In experiments on CuAl2 (I4/mcm), the shear modulus is 41.4 GPa (4.2 K, ultrasonic pulse-echo), the Young's modulus is 110 GPa and the Poisson's ratio is 0.34. Calculations on theta-CuAl₂ with revPBE yield an isotropic shear modulus of 37.0 GPa, an effective isotropic Young modulus Y of 98.4 GPa, a polycrystalline Poisson's ratio ν of 0.329, an elastic constant C11 of 164 GPa, an elastic constant C12 of 70.3 GPa and an elastic constant C13 of 57.1 GPa. Calculations on Be4Si2O7(OH)2 [Cmc21] with optB86b-vdW yield an isotropic shear modulus of 75.0 GPa, an effective isotropic Young modulus Y of 167 GPa, a polycrystalline Poisson's ratio ν of 0.112, an elastic constant C11 of 205 GPa, an elastic constant C12 of 8.0 GPa and an elastic constant C13 of 22.8 GPa. Experiment gives GaAsO4 (P3121) a C11 of 59.32 GPa (single crystal, Brillouin spectroscopy) and a C12 of 21.1 GPa (single crystal, Brillouin spectroscopy). With SCAN, we obtain for alpha-quartz-type GaAsO4 [P3121] an isotropic shear modulus of 22.5 GPa, an effective isotropic Young modulus Y of 56.4 GPa, a polycrystalline Poisson's ratio ν of 0.256, an elastic constant C11 of 54.8 GPa, an elastic constant C12 of 23.3 GPa and an elastic constant C13 of 24.9 GPa. When YS (Fm-3m) is measured, the shear modulus is 48.88 GPa (NaCl type, polycrystal), the Young's modulus is 125.5 GPa (single crystal, isotropic average of ultrasonic single-crystal elastic constants), the Poisson's ratio is 0.284 (NaCl type, polycrystal), the C11 is 250 GPa and the C12 is 20 GPa. With revTPSS, we obtain for rock-salt YS an isotropic shear modulus of 46.3 GPa, an effective isotropic Young modulus Y of 120 GPa, a polycrystalline Poisson's ratio ν of 0.296, an elastic constant C11 of 250 GPa, an elastic constant C12 of 22.5 GPa and an elastic constant C13 of 22.5 GPa. With LAK, we obtain for skutterudite RhSb₃ an isotropic shear modulus of 51.8 GPa, an effective isotropic Young modulus Y of 128 GPa, a polycrystalline Poisson's ratio ν of 0.233, an elastic constant C11 of 159 GPa, an elastic constant C12 of 40.3 GPa and an elastic constant C13 of 40.3 GPa. Experiment gives SrO (Fm-3m) a shear modulus of 58.7 GPa, a Young's modulus of 143 GPa (cubic, polycrystal, 293 K, isotropic average from single-crystal data), a Poisson's ratio of 0.21, a C11 of 173 GPa (NaCl type, single crystal, 298 K, adiabatic) and a C12 of 46 GPa (298 K). With PBE, we obtain for rock-salt SrO [Fm3̄m, #225] an isotropic shear modulus of 55.3 GPa, an effective isotropic Young modulus Y of 136 GPa, a polycrystalline Poisson's ratio ν of 0.232, an elastic constant C11 of 160 GPa, an elastic constant C12 of 46.9 GPa and an elastic constant C13 of 46.9 GPa. Experiment gives ZnSb (Pbca) a shear modulus of 32.2 GPa (at 300 K, from ultrasonic elastic constants), a Young's modulus of 80.6 GPa (single crystal, 300 K, Hill average of ultrasonic elastic constants) and a Poisson's ratio of 0.253 (single crystal, 300 K, Hill average of ultrasonic elastic constants). With r2SCAN+D4, we obtain for orthorhombic ZnSb [Pbca] an isotropic shear modulus of 36.0 GPa, an effective isotropic Young modulus Y of 89.3 GPa, a polycrystalline Poisson's ratio ν of 0.242, an elastic constant C11 of 104 GPa, an elastic constant C12 of 34.1 GPa and an elastic constant C13 of 34.3 GPa.